Simulation summary

With r2SCAN+D4 with independent particles and HSE06's gap, where absorption reaches 1 per μm, we obtain for GeSeS in Pmmn (remark: by direct transitions alone, 0.73 eV above the indirect gap) a photon energy at α = 1 × 10⁴ cm⁻¹ of 1.77 eV.
Calculations on AgPt5 in P4/mmm (on the lattice of AgAl5) with PBEsol yield a basal-plane ρ_e-ph at room temperature of 15.86 μΩ·cm, a c-axis ρ_e-ph at room temperature of 27.79 μΩ·cm, an EPC constant λ of 0.518 and an electron mean free path λ (300 K) of 5.822 nm.
Calculations on SnCu2BaSe4 in Ama2 with r2SCAN+rVV10 yield an avg. on-site spring constant k of Ba of 63 N/m, an avg. on-site spring constant k of Cu of 56 N/m, an avg. on-site spring constant k of Sn of 183 N/m and an avg. on-site spring constant k of Se of 109 N/m.
Calculations on substitutional nitrogen on the selenium site in InCdAgSe3 in Cm (Wyckoff position 2a (0.17, 0, 0.9)) with DD-RSH-CAM yield a transition level ε(0/-) measured from the VBM of 0.04 eV and a transition level ε(0/-) measured down from the CBM of 1.06 eV.
Calculations on VCaF7 in P2_1/m with r2SCAN shifted to the HSE06 gap yield a zero-frequency electronic refractive index of 1.71, an ion-clamped dielectric constant of 2.93, an index of refraction at 589 nm of 1.75, a long-wavelength Δn of 0.056, a birefringence Δn at 589 nm of 0.062 and an Abbe's number of 28.
Calculations on Gd4Sr3O9 in R3 with r2SCAN (remark: without LO-TO splitting) yield a highest Γ-point phonon frequency of 640 1/cm.
With r2SCAN+rVV10, we obtain for In4Se in I4/m an atomic volume of 25.4 Å3/atom.
Calculations on NpZn3Cs2F12 in R-3m with r2SCAN+U yield a modulus of the Np atomic spin moment with SO coupling of 2.46 μB and a total spin moment (SOC included) of 2.87 μB per formula unit.
With r2SCAN, we obtain for Mg6ScY in P4/mmm an abs. cross section per particle volume (small sphere in water, 400–700 nm) of 19 μm²/μm³ and an abs. cross section per particle volume (small sphere in water, 700–1350 nm) of 4.8 μm²/μm³.
With PET-MAD-S 1.6 (machine-learned potential), we obtain for Ga5N4P in Imm2 a lowest zone-centre optic mode frequency (negative when imaginary) of 112.1 1/cm.
Calculations on I41/amd Zr9S2(001) on P-4m2 CdZnTe2(001) [zincblende (100)] with r2SCAN+rVV10 (remark: this method failed a lab check: work of separation) yield a work of separation of 2.46 J/m2.
Calculations on BeInAlTeSe3 in P1 (at 1.5 GPa) with HSE06 yield a computed E_g^dir of 2.206 eV.
Calculations on Ga2Rh3Sc2 in C2/m with r2SCAN yield a Sc 3d electron count per atom (filled states) of 1.7, an E_F-referenced center of mass of the occupied Sc 3d partial DOS of -2.52 eV, a Rh 4d electron count per atom (filled states) of 8.4, an E_F-referenced center of mass of the occupied Rh 4d partial DOS of -2.65 eV, a Ga 4s electron count per atom (filled states) of 1.1 and an E_F-referenced center of mass of the occupied Ga 4s partial DOS of -7.11 eV.
Calculations on Zn2Si2PSb3 in C2 with PBEsol0+SOC yield a computed band-gap energy of 1.75 eV.
Calculations on Mo4W2VNb2 in C2/m with r2SCAN (remark: metallic, and in good metals electrons carry most of the heat) yield a bulk-to-shear modulus ratio of 2.49, a longitudinal sound velocity v_L of 5.79 km/s, a shear-wave speed c_s of 2.96 km/s, an average sound velocity of 3.32 km/s, a Debye temp. of 393 K and a κ_L,min of 1.0 W/mK.
With r2SCAN, we obtain for KF in Pm-3m a bulk-to-shear modulus ratio of 1.96, a longitudinal sound velocity v_L of 4.89 km/s, a shear-wave speed c_s of 2.69 km/s, an average sound velocity of 3.00 km/s, a Debye temp. of 354 K and a κ_L,min of 0.90 W/mK. In the lab, KF (Fm-3m) shows a transverse speed of sound of 2.587 km/s (298 K). In the lab, KF (NaCl structure, Fm-3m) shows a Debye temperature of 332.8 K (from elastic constants, near 0 K). In the lab, KF (rock salt, Fm-3m) shows a longitudinal speed of sound of 4.63 km/s (polycrystal).